Calculations on Hf3Pd7 in C2/m with r²SCAN yield a R(450 nm) of 51 %, a R(550 nm) of 48 %, a R(633 nm) of 49 % and a R(650 nm) of 49 %. Calculations on conduction electrons in monoclinic Ba6BiP3 in P2_1/m with HSE06 + SOC yield a maximum power factor per unit relaxation time (PF/τ) at 300 K of 6.6 ×10¹⁰ W/(m K² s), a maximum power factor per unit relaxation time (PF/τ) at 600 K of 14 ×10¹⁰ W/(m K² s) and a maximum power factor per unit relaxation time (PF/τ) at 900 K of 17 ×10¹⁰ W/(m K² s). With GGA-PBEsol, we obtain for hexagonal MgTi5 in P-6m2 (under 10 GPa pressure) a lowest optical-branch frequency at the BZ center (negative for an imaginary mode) of 39.40 1/cm. Calculations on rhombohedral La3Ni7Al2 in R-3m with r²SCAN yield a G of 39.9 GPa, an elastic modulus of 107 GPa, a Poisson's ratio σ of 0.34, a density ρ of 7.63 g/cm^3, an inverse volume compressibility of 108 GPa and a universal elastic anisotropy index of 0.38. Calculations on BaLa2ZnS5 in I4/mcm (at 300 K) with r²SCAN yield a κ_lat (a axis) of 1.4 W/mK, a κ_L,b of 1.4 W/mK and a κ_ph ∥ c of 1.4 W/mK. With r²SCAN, we obtain for tetragonal BaLa2ZnO5 in I4/mcm an elastic constant C11 of 192 GPa, an elastic constant C12 of 87.0 GPa, an elastic constant C13 of 74.6 GPa, an elastic constant C33 of 206 GPa, an elastic constant C44 of 61.4 GPa and an elastic constant C66 of 56.9 GPa. With r2SCAN+rVV10, we obtain for triclinic C10H5IO3 in P-1 a K_0 of 15 GPa. Calculations on rock-salt strontium monoselenide with HSE yield a unit-cell parameter a of 6.276 Å. When it is measured, a = 6.226 Å (B1). Calculations on ZnSnSbP in Cc with r2SCAN+rVV10 (remark: the crystal is unstable) yield a reaction energy for release of solid zinc of 0.11 eV per Zn atom. Calculations on 1T-chromium ditelluride with rev-vdW-DF2 yield a net spin moment of 0.80 μB per atom. In the lab, it shows a saturation moment per atom of 0.7 μB (magnetisation). With r²SCAN, we obtain for trigonal CoCuSb2 in P-3m1 a Sb 5p electron count per atom (filled states) of 3.5 and a DOS-weighted average of E − E_F over occupied Sb 5p states of -3.79 eV. With r²SCAN, we obtain for monoclinic K4IrO4 in C2/m (300 K) an upper cut-off frequency enclosing 50% of the integrated spectral thermal conductivity κ(ω) of 49 1/cm and an upper cut-off frequency enclosing 90% of the integrated spectral thermal conductivity κ(ω) of 164 1/cm. Calculations on LaNi2As2 in P4/nmm with r²SCAN yield an average on-site IFC (La) of 108 N/m, an average on-site IFC (Ni) of 92 N/m and an average on-site IFC (As) of 143 N/m. Calculations on La20Co8C12Te7 in Fm-3m with r²SCAN yield an atomic volume of 23.2 Å³/atom. Calculations on monoclinic Ca4Au2Bi5 in P2/m with r2SCAN+rVV10 yield an enthalpy of formation of -0.68 eV per atom. Calculations on Fe4MnCoPt2 in P-6m2 (1 + 1 superlattice) with PET-OMat-S (machine-learned potential) yield a G_VRH of 57.40 GPa, a modulus of elasticity (Hill average) of 158.1 GPa, an elastic stiffness c11 of 309.4 GPa, an elastic stiffness c12 of 187.2 GPa, an elastic stiffness c13 of 141.6 GPa and an elastic stiffness c33 of 369.2 GPa.